Experimental results

As measured, Cs3Sb (Fm-3m, Z = 4, powder) is found to have a unit-cell volume of 760 Å³.
As measured, TbNi2B2C (I4/mmm, 12 atoms per cell, 90 K) is found to have a unit-cell volume of 131 Å³.
Cs2LiFeC6N6 (Fm-3m, Z = 4, diffraction) was studied experimentally, and its unit-cell volume equals 1180 Å³.
Mg3TeP2Pb3O14 (P321, 23 atoms per cell, 296 K, diffraction) was studied experimentally, and its unit-cell volume equals 319 Å³.
As measured, Ti2AlN (P63/mmc, 8 atoms per cell, powder, XRD) is found to have a unit-cell volume of 105 Å³.
As measured, TiH2 (δ (fcc), Fm-3m, 12 atoms per cell, hydrogen-saturated, H/M = 2.0, XRD) is found to have a unit-cell volume of 87 Å³.
As measured, C7H9N (C2/c, 68 atoms per cell, 150 K, diffraction) is found to have a unit-cell volume of 640 Å³.
As measured, C11H24N2O4 (P1, Z = 1, 150 K, diffraction) is found to have a unit-cell volume of 335 Å³.